Calculated properties

r²SCAN run on V2MoZn (Cmmm) finished: energy above hull = 76 meV/atom, cohesive energy = 4.16 eV/atom, states at Fermi level = 0.83 per eV per atom, unenhanced Sommerfeld coefficient = 7.84 mJ/(mol K²), density = 7.64 g/cm³
r²SCAN+rVV10 run on a-Ga17Te50S33 (remark: a learned potential made the glass; the alloy has partly unmixed) finished: vibrational entropy at 300 K = 4.93 k_B per atom, zero-point energy = 28.4 meV/atom
r²SCAN run on CaPd2Al (P6_3/mmc) finished: energy above hull = 50 meV/atom, cohesive energy = 4.27 eV/atom, states at Fermi level = 0.39 per eV per atom, unenhanced Sommerfeld coefficient = 3.68 mJ/(mol K²), density = 5.97 g/cm³
PBEsol+DMFT run on Ba2PdNiSb2 (P-6m2), ε_biax = -1.2% in the (0001) plane finished: electronic heat capacity coefficient γ = 29.964 mJ/(mol K²)
PBEsol run on IrB2 (Pmmn) finished: lowest optical phonon at the zone centre (negative if imaginary) = 68.90 cm⁻¹, mean linear thermal expansion coefficient at 300 K = 4.973 10⁻⁶/K, mean Grüneisen parameter at 300 K = 1.394, heat capacity at constant pressure at 300 K = 52.83 J/(mol K), entropy at 298.15 K = 57.48 J/(mol K)
r²SCAN+rVV10 run on copper oxychloride (Cu2(OH)3Cl) (P2_1/m) finished: vibrational entropy (50 K) = 13.5 J/(mol K), vibrational entropy (100 K) = 45.0 J/(mol K), vibrational entropy (200 K) = 105.3 J/(mol K), vibrational entropy (298 K) = 154.8 J/(mol K), vibrational entropy (600 K) = 267.3 J/(mol K), vibrational entropy (1000 K) = 363.6 J/(mol K)
r²SCAN+rVV10 run on Ca4Sb3 (I-43d) finished: energy above hull = 25 meV/atom, cohesive energy = 3.65 eV/atom, states at Fermi level = 0.74 per eV per atom, unenhanced Sommerfeld coefficient = 12.18 mJ/(mol K²), density = 4.17 g/cm³, formation energy with spin-orbit coupling = -1.192 eV/atom
PET-OMAD-S (machine-learned potential) run on post-perovskite magnesium metagermanate (MgGeO3) finished: lowest optical phonon at the zone centre (negative if imaginary) = 121.9 cm⁻¹, mean linear thermal expansion coefficient at 300 K = 11.73 10⁻⁶/K, mean Grüneisen parameter at 300 K = 1.842, heat capacity at constant pressure at 300 K = 93.75 J/(mol K), entropy at 298.15 K = 78.90 J/(mol K) [observed: MgGeO3 (R-3): linear thermal expansion coefficient = 7.77 10⁻⁶/K (333 K, X-ray powder diffraction); MgGeO3 (phase not stated): standard entropy = 70.5 J/(mol K) (298 K)]
PBEsol, harmonic run on Pt3AuB (P-62m), element: Pt finished: ratio of the lowest phonon gap's upper edge to its lower (1 if there is no gap) by PBEsol = 2, zero-point energy by PBEsol = 34.3 meV per atom, vibrational entropy at 298 K by PBEsol = 187.0 J/(mol K), mean frequency of Pt's vibrations by PBEsol = 115 cm⁻¹, mean force constant of Pt by PBEsol = 190 N/m, root-mean-square displacement of Pt along one axis at 0 K by PBEsol = 0.03084 Å
r²SCAN run on YCo2B2C (I4/mmm) finished: energy above hull = 31 meV/atom, cohesive energy = 6.02 eV/atom, states at Fermi level = 0.40 per eV per atom, unenhanced Sommerfeld coefficient = 5.70 mJ/(mol K²), density = 6.20 g/cm³
r²SCAN run on La3Au7Ga4 (C2/m) finished: energy above hull = 51 meV/atom, cohesive energy = 4.08 eV/atom, states at Fermi level = 0.55 per eV per atom, unenhanced Sommerfeld coefficient = 18.2 mJ/(mol K²), density = 11.75 g/cm³, formation energy with spin-orbit coupling = -0.733 eV/atom
r²SCAN run on TiCoRhGe (F-43m) finished: energy above hull = 34 meV/atom, cohesive energy = 5.32 eV/atom, states at Fermi level = 0.13 per eV per atom, unenhanced Sommerfeld coefficient = 1.20 mJ/(mol K²), density = 8.72 g/cm³
PET-MAD, harmonic, at constant volume, on a structure that the potential relaxed and DFT didn't run on Ca4HfAs4 (P-43n) finished: harmonic heat capacity at 298 K by a learned potential = 214.2 J/(mol K)
PBEsol+DMFT run on CoPt2Cu2 (P-3m1), -2.4% uniaxial strain along [0001] finished: electronic heat capacity coefficient γ = 62.55 mJ/(mol K²)
r²SCAN+U run on CrP4O12 (P-1) finished: isochoric heat capacity (50 K) = 36 J/(mol K), isochoric heat capacity (100 K) = 94 J/(mol K), isochoric heat capacity (200 K) = 194 J/(mol K), isochoric heat capacity (298 K) = 260 J/(mol K), isochoric heat capacity (600 K) = 357 J/(mol K), isochoric heat capacity (1000 K) = 396 J/(mol K)
r²SCAN, quasi-harmonic to first order, at constant pressure, with the electrons' part, if any run on AlF3 (Cmcm) finished: heat capacity at constant pressure at 300 K by r2SCAN = 74.8 J/(mol K) [observed: AlF3 (R-3c): heat capacity = 75.122 J/(mol K) (298.15 K)]